Formula, Space group, Case, Method, Remark, Result, experiment
Si5CSn4, R3m, +1% biaxial strain parallel to (11-20), optPBE-vdW, -, electronic DOS in a window of about ±0.2 eV centered on the Fermi energy 0.081 states/eV per atom, -
In7Te10, R32, absolute temperature 300 K, r2SCAN+rVV10, -, lattice thermal conductivity κ_L of an individual 100 nm crystallite along the a axis 0.29 W/m·K; grain-interior phonon thermal conductivity parallel to b at 100 nm grain size 0.29 W/m·K; intragrain lattice thermal conductivity along c for a grain size of 100 nm 0.50 W/m·K, -
Ba0.5Ca0.5SnO3/Ca0.5Pb0.5SnO3 on LaInO3(001), -, -, a dielectric-dependent hybrid + SOC, -, VBM of Ba0.5Ca0.5SnO3 relative to Ca0.5Pb0.5SnO3 -1.137 eV; calculated bandgap of Ba0.5Ca0.5SnO3 3.691 eV; calculated bandgap of Ca0.5Pb0.5SnO3 3.106 eV, -
"BiIn0.75Lu0.25O3/KNbO3, (001) orientation, at the in-plane lattice constant of KNbO3", -, -, a dielectric-dependent hybrid + SOC, this method failed a lab check: barrier for electrons, CBM of KNbO3 relative to BiIn0.75Lu0.25O3 -1.598 eV, -
CeBiNpN2, I4mm, 237Np Mössbauer spectroscopy, r²SCAN, -, "δ_IS (Np, rel. to NpAl2) -12 mm/s", -
Rb3Mg2I2Br5, I4/mmm, -, r2SCAN shifted to the HSE06 gap + SOC, -, n_∞ 1.80; high-frequency dielectric constant 3.24; refractive index at 589 nm 1.84; long-wavelength birefringence 0.021; Δn(589 nm) 0.026; ν_d 30, -
BaAlB4O8(OH)·H2O, C2/c, -, r²SCAN, -, energy above the convex hull 3 meV atom⁻¹; cohesive energy 5.93 eV per atom; theoretical density 3.04 g/cc, -
La4N2Se3, C2/m, -, r2SCAN+rVV10, -, stiffness coefficient c11 92.4 GPa; stiffness coefficient c12 46.3 GPa; stiffness coefficient c13 34.9 GPa; stiffness coefficient c22 118 GPa; stiffness coefficient c23 29.8 GPa; stiffness coefficient c33 98.1 GPa, -
Hf2CSe, R3m, -, MACE-MPA-0 (machine-learned potential), -, lowest ω_opt(Γ) (< 0 if imaginary) 105.2 cm^-1, -
Rb3WF7, P4/mbm, -, r2SCAN+U shifted to the HSE06 gap, -, calculated excess of the optical onset over the energy gap 3.71 eV; photon energy at which the direct absorption coefficient reaches 10 μm⁻¹ 6.53 eV; direct-transition absorption coefficient α(589 nm) 0.00 per μm; ideal solar conversion efficiency of a 0.5 micron thick PV cell without phonon-assisted absorption 0.1 %, -
Tl3PbPu2Te6, C2/m, -, r2SCAN+rVV10, -, D(E_F) with spin-orbit interaction 0.43 per eV per atom, -
Cu2HgMnS4, I-42m, -, r²SCAN, -, volume 19.8 Å^3/atom, -
TiPd5In2, I4/mmm, -, r²SCAN, -, nearest-neighbour spacing d(Pd–Pd) 2.75 Å; Ti–Pd nearest-neighbor distance 2.75 Å; Pd–In nearest-neighbor distance 2.79 Å, -
TiV3O8, P1, -, r2SCAN+U and HSE06, signs depend on the cell's orientation, piezoelectric strain tensor component d31 -0.4 pC/N; piezoelectric strain tensor component d32 0.2 pC/N; piezoelectric strain tensor component d33 1.2 pC/N; piezoelectric strain tensor component d34 0.3 pC/N; piezoelectric strain tensor component d35 1.7 pC/N; piezoelectric strain tensor component d36 1.2 pC/N, -
InUI6, R-3, -, HSE, -, calculated energy gap 1.09 eV, -
Ca2MgAsP, Cmc21, n-type carriers, HSE06 + SOC, -, peak thermoelectric power factor per relaxation time at 300 K for a thermopower magnitude of 100 μV/K or more 4.2 ×10¹⁰ W/(m K² s); peak thermoelectric power factor per relaxation time at 600 K for a thermopower magnitude of 100 μV/K or more 14 ×10¹⁰ W/(m K² s), -
Ca2GaRuO6, P21/c, -, r²SCAN, -, net magnetic moment μ 0.00 μB/atom, -
Fm-3m Rb2PtCl6(100) on Pa-3 MgTe2(100), -, -, r2SCAN+rVV10, -, work per unit area to separate the interface into two free surfaces 0.216 J/m²; minimum atom–atom distance between film and substrate 2.78 Å; interfacial dipole energy -1.14 eV, -
ML GaSe/Ni (100) interface, -, -, r2SCAN+rVV10, -, unrelaxed work of adhesion 1.132 J/m²; interface distance d 2.165 Å; WF of the contact 5.045 eV; sheet-induced vacuum level shift -0.765 eV, -
L12 ZrIr3, Pm-3m, "(111) surface, ending in ZrIr3 over ZrIr3", r²SCAN, -, E_vac − E_F 4.70 eV, -
SrSiTeO6, P312, -, r²SCAN, -, volume 12.8 Å^3/atom, -
MgSiAsP, Cc, V_{Si} defect, r2SCAN with HSE06 band edges, further charges may be stable, (2+/1+) CTL above the VBM 0.65 eV; (2+/1+) CTL below the CBM 1.22 eV; (1+/0) CTL above the VBM 0.71 eV; (1+/0) CTL below the CBM 1.15 eV; (0/2-) CTL above the VBM 1.75 eV; (0/2-) CTL below the CBM 0.11 eV, -
Rb2PtAs2, Cmcm, -, r2SCAN + SOC, "The undoped crystal's own electrons and holes change the coefficient by 10 μV/K or more up to 10¹⁹ per cm³ at 600 K and up to 10²⁰ at 900 K, and the second set's often at heavier doping and lower temperature too. Those values, of which some even have their sign reversed, hang on the gap, and on giving electrons and holes the same relaxation time. r2SCAN usually makes a gap too narrow", "thermoelectric power of the undoped crystal parallel to the a axis at 300 K -1165 uV/K; thermoelectric power of the undoped crystal parallel to the a axis at 600 K -676 uV/K; thermoelectric power of the undoped crystal parallel to the a axis at 900 K -508 uV/K; thermopower S (undoped, b direction, 300 K) -1088 uV/K; thermopower S (undoped, b direction, 600 K) -592 uV/K; thermopower S (undoped, b direction, 900 K) -438 uV/K", -
CaHfWO6, P-31c, -, r²SCAN, -, energy above the convex hull 106 meV atom⁻¹; cohesive energy 6.80 eV per atom; theoretical density 6.88 g/cc; heat of formation with spin-orbit effects included -3.071 eV per atom, -
V2CoIr5, Pbam, -, r²SCAN, -, electric field gradient V_zz at V -0.67 ×10²¹ V/m²; EFG asymmetry parameter η at the V site 0.61; unsigned quadrupole coupling constant (QCC) of V 0.843 MHz; V NQR frequency ν_NQR (highest line) 0.174 MHz; electric field gradient V_zz at Co -1.52 ×10²¹ V/m², -
CuSbS3, R-3, absolute temperature 600 K, r2SCAN+rVV10, -, median speed of heat-carrying phonons along the lowest-κ direction 1.6 km s⁻¹; median heat-carrier lifetime in the least thermally conductive direction 24 ps, -
Ge3Te4, C2/m, -, mTASK, -, electronic DOS in a window of about ±0.4 eV centered on the Fermi energy 0.342 states/eV per atom, -
barium nitridoborate (Ba3B2N4), P212121, hole-type charge carriers, r2SCAN + SOC, "The holes are so heavy that they may hop rather than move in bands, which the calculation assumes", "S (900 K, doping 1e+18 cm⁻³) 821 uV/K; S (900 K, doping 1e+19 cm⁻³) 622 uV/K; S (900 K, doping 1e+20 cm⁻³) 424 uV/K; S (900 K, doping 1e+21 cm⁻³) 223 uV/K", -
K3BiF6, P21/c, -, r²SCAN, -, enthalpy of formation -2.84 eV per atom, -
Ca2RhAg, P4/mmm, -, r²SCAN, -, σ_abs/V for a small spherical nanoparticle in water at λ = 400–700 nm 35 μm²/μm³; σ_abs/V for a small spherical nanoparticle in water at λ = 700–1350 nm 3.8 μm²/μm³, -
BaBi3, Cmcm, -, r2SCAN+rVV10, -, density of states at the Fermi level 0.53 per eV per atom, -
delta-aluminum oxyhydroxide, Pmn21, -, AM05, -, orientation-averaged shear modulus G 147 GPa; orientation-averaged Young's modulus 343 GPa; polycrystalline Poisson's ratio ν 0.165; c11 410 GPa; c12 71.2 GPa; c13 90.9 GPa, "shear modulus = 145.2 GPa (single crystal, Brillouin scattering)"